HSE run on CdIn4Sb4Se (space group R3m) finished: calculated band gap = 0.32 eV
DD-r²SCANH with spin-orbit coupling run on Ag₂GeS₃ (space group Cmc2₁) finished: calculated band gap = 1.79 eV [measured: band gap 2.04 eV (powder, UV-vis diffuse reflectance)]
HSE run on FeAsTe (space group P21/c) finished: calculated band gap = 1.54 eV
HSE run on CaAu₄Si (space group Cmcm) finished: calculated band gap = 0.00 eV
WC run on ErPtP (space group F-43m) finished: calculated band gap = 0.00 eV
TPSS run on Ge5Si (space group I-4m2) finished: calculated band gap = 0.44 eV
HISS run on MgIr₈, film with its surfaces parallel to the (110) planes, about 12 Å thick ({100} on the underlying cubic axes) finished: calculated band gap = 0.00 eV
HSE run on ScHfAu₄ (space group P4/mmm) finished: calculated band gap = 0.00 eV
r²SCAN+rVV10 run on Ag5AuTe4 (space group C2/m) finished: calculated band gap = 0.00 eV
HSE run on SrCa2Au3 (space group P4/mmm), (101) surface, 3.4 Å film finished: calculated band gap = 0.00 eV
r²SCAN run on DyB₂C₂ (space group P4/mbm) (remark: 4f levels left out) finished: calculated band gap = 0.00 eV
GGA-PBEsol run on MgSc2Ge2 (space group P4/mbm), +1.5% shear strain between [001] and [110] finished: calculated band gap = 0.00 eV
HSE run on MgAlAsSe (space group Pmm2) finished: calculated band gap = 2.40 eV
HSE run on Ag₅(PO₄)Se (space group P4/nmm) finished: calculated band gap = 1.35 eV
HSE run on Ga3BPAs2Sb (space group P1) finished: calculated band gap = 1.11 eV
HSE run on SiS (space group Cmc2₁) finished: calculated band gap = 0.83 eV
rev-vdW-DF2 run on AuAsS₂ (space group Pm) finished: calculated band gap = 0.00 eV
HSE run on Ca₂Pd₃O₈ (space group R3̄m) finished: calculated band gap = 2.78 eV
TASK run on LiNbTeO6 (space group R3) finished: calculated band gap = 3.29 eV
HSE run on RhPd6Ag (space group C2/m) finished: calculated band gap = 0.00 eV
WC run on Sr4RhAu (space group Pmmn), 2 + 2 superlattice finished: calculated band gap = 0.00 eV
HSE run on C₂₀H₁₈O₈ (space group P1̄) finished: calculated band gap = 1.30 eV
HSE run on LiPrS₂ (space group R3̄m) (remark: 4f levels left out) finished: calculated band gap = 2.59 eV
HSE run on Cs₂Hg₆S₇ (space group P4₂nm) finished: calculated band gap = 1.53 eV [measured: band gap 1.63 eV (single crystal, direct, undoped)]
HSE run on PdNiO₂ (space group R3̄m) (remark: doubtful: the run may have ended in a false, metastable or unconverged electronic or spin state) finished: calculated band gap = 0.00 eV
HSE run on Al3NP2 (space group P63mc), at 2.5 GPa finished: calculated band gap = 0.94 eV
HSE run on C₂₈H₂₆N₂Te₂ (space group P1̄) finished: calculated band gap = 1.95 eV
GGA-PBEsol run on ZrO₂ (space group Pca2₁) finished: calculated band gap = 3.86 eV [measured: ZrO2 (phase not stated): band gap 5.8 eV (gate oxide)]
HSE run on Mg6HgSe3Te4 (space group R3m) finished: calculated band gap = 1.58 eV
HSE run on Mn3As7 (space group Im-3m) finished: calculated band gap = 0.00 eV
r²SCAN run on Th2SbN2 (space group I4/mmm) finished: calculated band gap = 0.00 eV
HSE run on Li₂CaMgCl₆ (space group R3) finished: calculated band gap = 7.08 eV